Computed values

Compound	Symmetry	Case	Method	Remark	Result	experimental value
Cu2CdGeTe2Se2	Fmm2	Ge-site Sb (Sb_Ge)	r2SCAN+rVV10 with HSE06 band edges	-	ZPL energy for hole capture by the 0 charge state 0.45 eV; Franck-Condon shift dFC for capture of a hole by a center of charge 0 0.15 eV; average phonon energy for hole capture in charge state 0 15 meV; S (Huang–Rhys, lower bound) for h⁺ capture at q = 0 10.3; classical barrier height Eb for nonradiative h⁺ capture at q = 0 0.15 eV; emission maximum assuming radiative hole capture by a center of charge 0 0.30 eV	-
Sr3Cu2Sc2O5S2	I4/mmm	-	r2SCAN	-	absolute value of the nuclear quadrupole coupling constant of scandium 37.1 MHz; highest zero-field quadrupole resonance frequency of the Sc nuclei 7.94 MHz; electric field gradient Vzz at S -0.61 ×10²¹ V/m²; asymmetry parameter of the electric field gradient at S 0.00; absolute value of the nuclear quadrupole coupling constant of sulfur 1.03 MHz; highest zero-field quadrupole resonance frequency of the S nuclei 0.514 MHz	-
FrPd2O3	R-3m	-	r2SCAN + spin-orbit coupling	-	magnitude of the valence-band spin splitting 0.00 meV; valence-band linear Rashba/Dresselhaus spin-splitting coefficient 0.00 eV Å; spin-splitting energy ΔE (CB) 0.00 meV; conduction-band spin-splitting coefficient α 0.00 eV Å	-
Ag2CuHF6	Pmn21	-	r2SCAN+U	-	E_f -1.50 eV atom⁻¹	-
tetragonal GeO2	-	[001], [110] shear strain component = +4.5%	LDA	-	calculated Eg 1.76 eV	unstrained GeO2 (rutile, P42/mnm): band gap 4.68 eV (10 K, optical absorption)
Sr3UN4	P2/c	-	r2SCAN	-	shortest U–N bond length 2.16 angstrom; shortest Sr–N bond length 2.53 angstrom	-
Ru2HfSb	P4/mmm	-	r2SCAN	-	per-atom electron population of the occupied Ru(4d) states 7.5; occupied Ru 4d band center relative to the Fermi level -2.98 eV; per-atom electron population of the occupied Hf(5d) states 2.9; occupied Hf 5d band center relative to the Fermi level -3.74 eV; per-atom electron population of the occupied Sb(5s) states 1.4; occupied Sb 5s band center relative to the Fermi level -11.29 eV	-
LaY3Se4	Pm-3m	-	r2SCAN+rVV10	-	bulk elastic modulus 84 GPa	-
Sc6CN2	C2/m	(20-1) surface plane, top layer 3 Sc, then CN2	r2SCAN	-	surface energy σ 1.42 J/m2	-
C15 SrPt2	-	-	r2SCAN	-	1D u_rms(Sr) at 0 K 0.041 angstrom; 1D u_rms(Pt) at 0 K 0.031 angstrom	-
TbRe2SiC	Cmcm	-	r2SCAN	-	density of states at the Fermi level with spin-orbit coupling 0.45 per eV per atom	-
stannite Cu2HgGeS4	I-42m	Hg vacancy	r2SCAN with HSE06 band edges	further charges may be stable	E(-1/0) - E_VBM 0.04 eV; E_CBM - E(-1/0) 1.04 eV; E(-2/-1) - E_VBM 0.14 eV; E_CBM - E(-2/-1) 0.94 eV	-
RbBi3O4Br2	Amm2	-	r2SCAN	-	E_f -1.42 eV atom⁻¹	-
Pb3SnSeSTe2	Pm	ordered Pm structure with 20% unlike-atom pairs	Hartree-Fock	doubtful: it includes the strain energy of another functional's geometry	relative energy taking the Pm atomic ordering with 40% unlike-species pairs as zero 9.698 meV per atom	-
triple perovskite NaBa3Ir2O9	P63/mmc	Ir-193 Mossbauer data	r2SCAN	-	Ir isomer shift relative to Ir metal 0.63 mm/s	-
Ba3In8Sn3	Immm	119Sn Mössbauer spectrum	r2SCAN	-	average Mössbauer isomer shift (IS) referenced to CaSnO3 or SnO2 2.65 mm/s	-